First-principles data

DFT (r2SCAN) run on Ta4AlC2As in P-6m2, No. 187 finished: minimum tantalum–carbon bond distance d_min = 2.19 Å, minimum tantalum–arsenic bond distance d_min = 2.64 Å, minimum tantalum–aluminum bond distance d_min = 2.85 Å
HLE16 run on Ag2HgGeS3Se in Cm, No. 8 (remark: doubtful) finished: average ε_∞ = 5.794, long-wavelength refractive index n_∞ averaged over polarisation directions = 2.407
DFT (r2SCAN) run on Mn2Al3 in P4132, (111) surface finished: work function Φ = 4.3 eV
hybrid DFT (HSE06) run on chalcopyrite ZnSiP2 in I-42d, Co substituting for Zn, 1 in 8 finished: calculated largest gap near E_F = 1.649 eV, calculated energy separation between the highest filled and lowest empty states = 1.649 eV, net spin magnetic moment per cell = 3 Bohr magnetons, largest on-site spin moment = 2.375 Bohr magnetons; vs experiment: undoped ZnSiP2 (chalcopyrite, I-42d): band gap 2.1 eV
DFT (LDA) run on (0 1 0)-oriented Y2ScAu surface in Imm2, No. 44, d_slab = 7.6 Å (remark: doubtful: it includes the strain energy of another functional's geometry) finished: γ_surf = 1.1 J m-2
DD-r2SCANH with spin-orbit coupling run on Lu8O11 in Cc finished: calculated E_g = 2.6 eV
r2SCAN with spin–orbit coupling run on KNaNdTaO5 in P4/nmm, No. 129, conduction electrons finished: peak thermoelectric power factor per relaxation time at 300 K = 4.3 ×10¹⁰ W/(m K² s), peak thermoelectric power factor per relaxation time at 600 K = 11 ×10¹⁰ W/(m K² s), peak thermoelectric power factor per relaxation time at 900 K = 18 ×10¹⁰ W/(m K² s)
r2SCAN+U run on CuCrTaO6 in P4_2nm, No. 102 finished: electron effective mass in the ab plane = 0.54 m0, m_e* along c = 2.2 m0
DFT (r2SCAN) run on Ba2CoPtN in P4/mmm, at 4 GPa finished: atomic volume = 22 Å³/atom
DFT (r2SCAN) run on Cs2PbZrO4 in Pmmn, No. 59 finished: V_zz at the Cs nucleus = 12.8 ×10²¹ V/m², EFG asymmetry (Cs) = 0.08, Cs quadrupolar coupling magnitude = 1.06 MHz, highest ν_NQR(Cs) = 0.227 MHz, V_zz at the Pb nucleus = -34.2 ×10²¹ V/m², EFG asymmetry (Pb) = 0.84
r2SCAN with HSE06 band edges run on BaGeTeO6 in P312, No. 149, K at the Ba position finished: acceptor level (−/0) above E_v = 1.23 eV, acceptor level (−/0) below E_c = 3.79 eV
r2SCAN+rVV10 with HSE06 band edges run on Cm B4C(010) with a Pnnm CaCl2(010) overlayer, coincidence cell 2 finished: band offset VBM(film) − VBM(substrate) = -2.37 eV, band offset CBM(film) − CBM(substrate) = 0.894 eV
DFT (r2SCAN) run on Be2Ge3O8 in Pmn21 finished: bulk modulus B = 222 GPa
SOGGA run on (1 0 0)-oriented Hg4ZnS5 surface in I-4m2, No. 119, d_slab = 8.1 Å (remark: doubtful: it includes the strain energy of another functional's geometry) finished: γ_surf = 0.3 J m-2
DFT-PBEsol run on wurtzite ZnO (remark: without LO-TO splitting) finished: highest-frequency Γ mode without LO–TO splitting = 535 cm-1; vs experiment: highest zone-centre phonon 552 cm⁻¹ (the silent B1 mode, at 10 K, by inelastic neutron scattering, on a single crystal)
DFT (r2SCAN) run on Fr2K(CO3)2 in C2/m, No. 12 finished: average net Bader charge per Fr atom = 0.91 e, average net Bader charge per K atom = 0.89 e, average net Bader charge per C atom = 2.37 e, average net Bader charge per O atom = -1.24 e
r2SCAN+D3(BJ)-ATM run on Li2Ga2STe3 in C2, No. 5 finished: atomic volume = 27 Å³/atom
r2SCAN+U+rVV10 run on C4H12CoO9 in Cc finished: C44 = 18.8 GPa, C55 = 16.0 GPa, C66 = 13.6 GPa, C15 = -4.9 GPa, C25 = 2.8 GPa, C35 = -6.0 GPa
hybrid DFT (HSE06) run on SrVF7 in P2_1/m, No. 11 finished: optical permittivity ε_opt = 2.66, RI = 1.63, refractive index anisotropy (Δn) = 0.055, sub-bandgap reflectance = 0.057, α_e = 9.36 Å³ per formula unit
r2SCAN+rVV10 run on (1 0 -1)-oriented C16H36Ag2N4O5 surface in C2, No. 5, terminated by H (out of 3 H), with H (out of CH3O), C, CH2O (out of CH3O), 2 H, 2 H (out of 3 H) and O beneath finished: outward displacement of the outermost H atoms relative to the slab centre = -0.21 Å
r2SCAN+rVV10 run on PdS6Br2 in P-1, No. 2 finished: electron effective mass = 1.40 m0
r2SCAN with HSE06 band edges run on Sr-hardystonite (Sr2ZnSi2O7), Al at the Si position (remark: further charges may be stable) finished: acceptor level (−/0) above E_v = 1.59 eV, acceptor level (−/0) below E_c = 4.22 eV
DFT (r2SCAN) run on OsGa2 in Fddd, No. 70 (remark: without LO-TO splitting) finished: highest-frequency Γ mode without LO–TO splitting = 294 cm-1
Boltzmann equation in r2SCAN run on Cs2Se2S in Pmn2_1, No. 31, temperature: 300 finished: r2SCAN direction-averaged lattice thermal conductivity κ_L at 300 K = 0.41 W/(m K), 300 K lattice thermal conductivity (LTC) in the lowest-κ direction from r2SCAN Boltzmann transport calculations = 0.37 W/(m K), max/min LTC anisotropy at 300 K (DFT-r2SCAN + BTE) = 1.20, average frequency-normalised phonon linewidth at 300 K (Boltzmann transport, r2SCAN) = 6.20 %, wave-like tunneling fraction of the lattice thermal conductivity at 300 K from the Boltzmann transport equation with r2SCAN = 27.00 %
r2SCAN+rVV10 run on ScSBr in Pmmn finished: formation enthalpy = -2.1 eV atom⁻¹
DFT (r2SCAN) run on Eu5Si3H in I422, No. 97 finished: magnetization M = 0.0 μB/atom
DFT-PBEsol run on Cu2AlInBr8 in C2, No. 5, 2/2 SL finished: electron effective mass = 0.50 m0
r2SCAN+rVV10 run on Ba4PbAt4 in C2/m finished: hull distance = 12 meV atom⁻¹, ρ = 5.83 g/cc, formation enthalpy with spin-orbit coupling = -1.378 eV atom⁻¹
PET-OMat-S (machine-learned potential) run on BaAuP in I4_1md, No. 109 finished: isotropic shear modulus μ (Hill approximation) = 28.55 GPa, Young's modulus (Voigt–Reuss–Hill average) = 74.14 GPa, elastic modulus C11 = 95.46 GPa, elastic modulus C12 = 39.40 GPa, elastic modulus C13 = 40.64 GPa, elastic modulus C33 = 123.7 GPa
DFT-PBEsol run on MnAl in Imma, No. 74, non-spin-polarized finished: cell length a = 2.902 Å, cell length b = 4.066 Å, unit-cell edge length c = 16.38 Å, ρ = 5.631 g/cc, average nearest-neighbor distance = 2.417 Å; vs experiment: MnAl (τ (L1_0), P4/mmm): density 5.2 g/cm³
RS-DDH run on RbCsTl2BrCl3 in Pm finished: calculated E_g = 5.4 eV
r2SCAN+rVV10 run on Rb2Sc2ZrTe6 in C2/m finished: V_zz at the Rb nucleus = -3.98 ×10²¹ V/m², EFG asymmetry (Rb) = 0.01, Rb quadrupolar coupling magnitude = 12.9 MHz, highest ν_NQR(Rb) = 6.43 MHz, V_zz at the Sc nucleus = -0.74 ×10²¹ V/m², EFG asymmetry (Sc) = 0.10